Computed values

[PBEsol, from the optical spectrum] Pd₂BiSb (P6̄m2), wavelength: 633, thickness: 10: plasma frequency of the conduction electrons = 6.83 eV
[PET-OMAD-S (machine-learned potential)] CsCaH₃ (cesium calcium hydride) (Pm3̄m): V/N = 18.7 A^3/atom
[r²SCAN] Li2B4O7 (I41cd): magnetic moment = 0.00 Bohr magnetons per atom
[r2SCAN+rVV10] Rb2BaSnPo4 (I-42m): crystallographic density Dx = 6.34 g/cm3, energy above the convex hull of competing phases = 14 meV per atom, cohesive energy = 3.11 eV atom⁻¹
[PBEsol] ScLiS2 (P3m1) (remark: without LO-TO splitting): highest-frequency Γ mode without LO–TO splitting = 411 cm⁻¹
[r²SCAN] NbAgCuAl (P4mm) (remark: doubtful): electron-phonon coupling strength λ = 0.197
[LDA] MgZn₂Se₃ (I4̄m2): compression modulus = 64 GPa
[r²SCAN] Li₃CoH₆ (Fm3̄m), NM calculation: V/N = 7.1 A^3/atom
[r2SCAN+rVV10] LaPaN₂Se (I4mm): magnetic moment = 0.00 Bohr magnetons per atom
[VASP (PBE+U)] Ge–Ge pair in GaN: defect energy level relative to the valence band maximum = 1.105 eV, EPL = 1.89 eV, radiative capture coefficient for electrons = 1.74 10⁻¹³ cm³/s
[PBE] TaAlAs (C2), on the lattice of TaGaAs: D(E) averaged from about 0.2 eV below to about 0.2 eV above EF = 0.469 states/eV per atom
[PBE] La₂RuON₂ (Imm2): crystallographic density Dx = 7.63 g/cm3, energy above the convex hull of competing phases = 5 meV per atom, cohesive energy = 6.33 eV atom⁻¹, DOS at the Fermi level = 0.25 per eV per atom
[PBEsol] YScAlN3 (P3m1): compression modulus = 203 GPa
[rev-vdW-DF2] ordered Hf₀.₇₅Ti₀.₂₅S₂ (P2/m), neutral S vacancy (VS) (site 1 of 3), 24-atom host supercell: net spin magnetic moment per cell = 0.009 Bohr magnetons, maximum site-projected spin moment = 0.002 Bohr magnetons
[r²SCAN] Cs₂Na₂IrO₄ (C2/m): V/N = 18.3 A^3/atom
[r²SCAN] Ni₃Zn₂Si₄ (P3̄m1): width of the energy window where the principal components of Re ε differ in sign = 0.00 eV, C* = 15, CIE L* = 68, a* (+ red, − green) = 13, colour coordinate b* = -8, minimum plasma energy over polarizations = 5.16 eV
[HSE06] Ba2MgHgO4 (P4/mmm): calculated minimum vertical gap between the valence and conduction bands = 2.62 eV
[r2SCAN+rVV10] TlH₃S₂ (Pmma): crystallographic density Dx = 3.69 g/cm3, energy above the convex hull of competing phases = 58 meV per atom, cohesive energy = 2.77 eV atom⁻¹
[r2SCAN+D3(BJ)] B3 beryllium sulfide: calculated bandgap = 3.57 eV [measured: band gap = 5.5 eV]
[r²SCAN] Cu₅Zn₄Ga (C2/m): formation energy per atom = -0.11 eV atom⁻¹
[PBE] Ir₃Sn₂S₂ (R3̄m): V/N = 18.5 A^3/atom
[r2SCAN+rVV10] MnUNSe (P4/nmm): maximum on-site magnetic moment = 3.66 Bohr magnetons
[PBE] Li₃TaS₄ (Pmn2₁): crystallographic density Dx = 3.09 g/cm3, energy above the convex hull of competing phases = -34 meV per atom, cohesive energy = 4.36 eV atom⁻¹
[r²SCAN] AuCuAl (F4̄3m): direction-averaged ρλ = 7.278 10⁻¹⁶ Ω m²
[r²SCAN] YScSi₃ (Pmma): crystallographic density Dx = 3.83 g/cm3, energy above the convex hull of competing phases = 67 meV per atom, cohesive energy = 5.10 eV atom⁻¹, DOS at the Fermi level = 0.31 per eV per atom
[PBE] double perovskite Ba₂MnReO₆: magnetic moment = 0.40 Bohr magnetons per atom [measured: saturation moment per atom = 0.391 μB]
[PBEsol] kotoite (Mg₃B₂O₆), (010)-plane biaxial strain: -4.5%: me* = 0.46 m_0
[r²SCAN] TaReO₆ (R3): magnetic moment = 0.00 Bohr magnetons per atom
[PBEsol with the coupling to phonons] Li₄Pb₇ (Immm): linear specific heat coefficient = 16.06 mJ/(mol K²)
[r²SCAN] BaCu₂SnSe₄ (CBTSe) (Ama2): calculated bandgap = 0.76 eV [measured: optical gap = 1.72 eV (roughly, at an unstated temperature)]
[vdW-DF3-opt2] ordered SnSe₀.₅S₀.₅ (Pmn2₁): V/N = 25.8 A^3/atom
[r2SCAN+D3(BJ)] Ge2SiC (P-4m2), -3% uniaxial strain along [001]: D(E) averaged from about 0.2 eV below to about 0.2 eV above EF = 0.037 states/eV per atom